DFT results

| Compound | Symmetry | Case | measured | Method | Remark | Result |
|---|---|---|---|---|---|---|
| Pb₂S₂Se₂Ti | Fmm2 | in the Cd₂TiSe₂S₂ lattice | - | HISS | - | calculated energy band gap 0.00 eV |
| Mg₂S₃Zn | Cc | zinc-on-magnesium antisite defect (Zn_Mg), Wyckoff position 4a at (0.0, 0.25, 0.5), chemical potentials most favourable to the defect | - | r²SCAN with HSE06 band edges | - | defect formation energy E^f for a mid-gap Fermi level -0.01 eV |
| Ni₁₄SiTi | P4/mmm | - | - | r2SCAN meta-GGA | - | resistivity–mean free path product along the worst axis 14.6 ×10⁻¹⁶ Ω m²; degree of transport spin polarisation 39 % |
| Sr2Ca4GeO8 | I4/mmm | - | - | DFT (PBEsol) | - | bulk modulus B0 106 GPa |
| UN2 | Fm-3m | electrons | - | r²SCAN with spin–orbit coupling | The undoped crystal's own electrons and holes change the coefficient by 10 μV/K or more up to 10¹⁹ per cm³ at 600 K and up to 10²⁰ at 900 K, and the second set's often at heavier doping and lower temperature too. Those values, of which some even have their sign reversed, hang on the gap, and on giving electrons and holes the same relaxation time. r2SCAN usually makes a gap too narrow. HSE06 gives these bands a gap of 1.35 eV | peak τ-scaled power factor σS²/τ at room temperature 40 ×10¹⁰ W/(m K² s); peak τ-scaled power factor σS²/τ at 600 K 85 ×10¹⁰ W/(m K² s); peak τ-scaled power factor σS²/τ at 900 K 96 ×10¹⁰ W/(m K² s) |
| RhSn₃Sr₃ | C2/m | - | - | r2SCAN meta-GGA | - | bulk modulus B0 44 GPa |
| Ti5Ga3O | P63/mcm | - | - | r2SCAN meta-GGA | - | G-modulus 96 GPa; Young's modulus 236 GPa |
| LaMg₂Pt | Cmcm | - | - | r2SCAN meta-GGA | metallic, and in good metals electrons carry most of the heat | K/μ 2.19; speed of sound (longitudinal) 3.90 km s⁻¹; shear-wave speed cs 2.08 km s⁻¹; mean acoustic wave velocity 2.32 km s⁻¹; Debye temperature (ΘD) 241 K; κph,min 0.55 W/mK |
| INa₃O | Pm-3m | temperature: 300, mass of: I, mass: 79.9 | - | Boltzmann equation in r²SCAN, with I's mass set to 79.9 | - | orientation-averaged phonon thermal conductivity at room temperature from the Boltzmann transport equation using r²SCAN and a modified mass for one element 2.76 W/mK; lattice thermal conductivity along the most conductive direction at room temperature (BTE, r2SCAN, atomic mass of one element changed) 2.76 W/mK; smallest principal component of the lattice thermal conductivity tensor at room temperature from the Boltzmann transport equation with r²SCAN and a modified mass for one element 2.76 W/mK; lattice thermal conductivity anisotropy κ_max/κ_min at room temperature with one element's mass changed (BTE, r2SCAN) 1.00; orientationally averaged lattice thermal conductivity κl at room temperature with monoisotopic elements and mass substitution on one species (Peierls–Boltzmann equation, r2SCAN) 2.76 W/mK; mean fractional linewidth ⟨Γ/ω⟩ at room temperature from the phonon BTE (r2SCAN, one element assigned a different mass) 3.25 % |
| α-Bi₂Se₃ | - | - | band gap = 0.3 eV (quintuple-layer structure, ARPES) | RS-DDH | - | calculated largest eigenvalue gap in the neighborhood of the Fermi level 0.688 eV; calculated energy separation between the highest filled and lowest empty states 0.688 eV |
| O₉ScSn₂Sr₃ | P-3m1 | - | - | r2SCAN meta-GGA | - | net spin magnetic moment including spin–orbit interaction 0.99 μB per formula unit |
| As₄Ca₃In₂ | Pnnm | hydrogen interstitial (Hᵢ), defect formation energy minimized over growth conditions | - | r²SCAN+rVV10 with HSE06 band edges | - | defect formation energy E^f for a mid-gap Fermi level 1.60 eV |
| Ga3AlN4 | R3m | (11-20) surface, 7.9 Å film | - | HSE06 hybrid DFT | - | CBM depth below vacuum 3.40 eV |
| Rb2TlPuCl6 | P21/c | - | - | r²SCAN+rVV10 | - | minimum plutonium–chlorine bond distance d_min 2.70 Å; minimum thallium–chlorine bond distance d_min 3.10 Å; minimum rubidium–chlorine bond distance d_min 3.23 Å |
| MgO₁₀P₂V₂ | C2 | - | - | r²SCAN+U | - | average Bader volume of Mg 4.9 Å3; average Bader volume of V 8.0 Å3; average Bader volume of P 2.8 Å3; average Bader volume of O 15.7 Å3 |
| Zn3In2Te6 | R3 | - | - | r²SCAN+rVV10 | - | square root of the per-axis mean-square displacement (MSD) of Zn at 0 K 0.052 Å; square root of the per-axis mean-square displacement (MSD) of In at 0 K 0.043 Å; square root of the per-axis mean-square displacement (MSD) of Te at 0 K 0.041 Å |